Simulation summary

Q: What does r2SCAN meta-GGA give for EuNi5In intermetallic (space group R-3m, rhombohedral)?
A: The ε″ (interband, 0.5 eV) is 96, the ε″ (interband, 0.75 eV) is 73, the ε″ (interband, 1 eV) is 47, the ε″ (interband, 1.25 eV) is 35, the ε″ (interband, 1.5 eV) is 29 and the ε″ (interband, 2 eV) is 20.

Q: What does r2SCAN meta-GGA give for LaMgZnAl intermetallic (space group F-43m, cubic)?
A: The ε″ (interband, 3 eV) is 13 and the ε″ (interband, 5 eV) is 6.6.

Q: What does r2SCAN+rVV10 give for CuCdAlTe3 (copper cadmium aluminum telluride) (space group Cm, monoclinic)?
A: The cell volume per atom is 29.4 Å3/atom.

Task: estimate the DFT (PBEsol) result for Ca4Zr3O10 (calcium zirconium oxide) (space group I4/mmm, tetragonal).
Answer: computed band gap E_g 3.09 eV

Q: What does r2SCAN+D4 give for Bi2Sb2Se3 (space group R-3m)?
A: The B_0 is 36 GPa.

Task: estimate the r2SCAN meta-GGA result for MoPt6Cu intermetallic (space group P4/mmm, tetragonal).
Answer: density of states at the Fermi level with spin-orbit coupling 0.64 per eV per atom

Q: What does PBEsol+SOC give for Ti2Sn intermetallic (space group I4/mmm, tetragonal) (cell parameters taken from Hf2Sn)?
A: The computed band gap E_g is 0.00 eV.

Q: What does r2SCAN meta-GGA give for WAl5 intermetallic (space group R32, rhombohedral) (uniaxially strained by +1.2% along [1-100])?
A: The mean lateral strain ε_lat is -0.258 %.

Task: estimate the r2SCAN+rVV10 with HSE06 band edges result for P_Se in Ga2SbSe4 (space group P4/nnc, tetragonal) (in the growth limit that most favours this defect).
Answer: defect formation energy of the -1 charge state for E_F at the valence band edge 1.70 eV

Task: estimate the HSE06 hybrid DFT result for CsCrW2O8 (space group P-3m1).
Answer: magnitude of the largest Cr magnetic moment within atomic spheres 2.42 μB

Task: estimate the HSE06 + spin-orbit coupling result for n-type carriers in CaSc2Se4 (calcium scandium selenide) (space group P2/m, monoclinic).
Answer: 300 K Seebeck coefficient when doped to 1e+18 carriers per cubic centimeter -451 uV/K, 300 K Seebeck coefficient when doped to 1e+19 carriers per cubic centimeter -259 uV/K, 300 K Seebeck coefficient when doped to 1e+20 carriers per cubic centimeter -108 uV/K and 300 K Seebeck coefficient when doped to 1e+21 carriers per cubic centimeter -36 uV/K

Q: What does HISS give for a (100) slab of IrZn8 intermetallic (space group I4/mmm, tetragonal) (slab thickness = 12.2 Å)?
A: The vacuum work function is 3.92 eV.

Task: estimate the r2SCAN, with independent particles result for CaHg5In2 (space group I4/mmm).
Answer: extinction coefficient κ of the film at a wavelength of 365 nm 3.26 and thin-film refractive index (n) at λ = 365 nm 0.80

Task: estimate the r2SCAN meta-GGA result for Ti6MoIn intermetallic (space group R-3m, rhombohedral).
Answer: formation energy per atom -0.12 eV per atom

Task: estimate the r2SCAN meta-GGA result for Ca2MgWN4 (space group Pmn21).
Answer: formation energy per atom -1.18 eV per atom

Task: estimate the WC result for Na3TeF (space group Pm-3m, cubic) (-2.4% isotropic strain within the (001) plane) (remark: without LO-TO splitting).
Answer: highest Γ-point phonon frequency 291 cm⁻¹

Task: estimate the PET-OMAD-S+D3(BJ) (machine-learned potential) result for InGaAlP3 (space group Imm2).
Answer: elastic Debye temperature θ_D 364.0 K

Q: What does r2SCAN meta-GGA give for La3Ga4Si4 (lanthanum gallium silicide) (space group C2/m, monoclinic)?
A: The 450 nm reflectance is 52 %, the 550 nm reflectance is 52 %, the 633 nm reflectance is 56 % and the 650 nm reflectance is 57 %.

Task: estimate the revPBE result for SrHfO3 (space group Pnma).
Answer: formation energy per atom -3.17 eV per atom
Measurements on it find a formation enthalpy of -1784 kJ/mol (298 K, Kubaschewski's thermochemical tables).

Task: estimate the r2SCAN meta-GGA result for Li4AlRhO6 (lithium aluminum rhodium oxide) (space group C2, monoclinic).
Answer: formation energy per atom -2.05 eV per atom

Q: What does r2SCAN meta-GGA give for Sc4BiS2 (scandium bismuth sulfide) (space group R-3m, rhombohedral)?
A: The cell volume per atom is 21.3 Å3/atom.

Q: What does GW (G0W0 from r2SCAN) give for Nd(SO4)(OH) (space group P2_1/c, monoclinic) (remark: 4f levels left out)?
A: The computed smallest direct gap is 9.34 eV, the quasiparticle weight at the valence band maximum is 0.80 and the quasiparticle weight at the conduction band minimum is 0.86.

Q: What does r2SCAN meta-GGA give for W2Ni3P (tungsten nickel phosphide) (space group R-3m, rhombohedral)?
A: The formation energy per atom is -0.24 eV per atom.

Q: What does r2SCAN meta-GGA give for Sc3ZrZn4 intermetallic (space group P4/mmm, tetragonal)?
A: The ε″ (interband, 0.5 eV) is 30, the ε″ (interband, 0.75 eV) is 12, the ε″ (interband, 1 eV) is 14, the ε″ (interband, 1.25 eV) is 20, the ε″ (interband, 1.5 eV) is 22 and the ε″ (interband, 2 eV) is 20.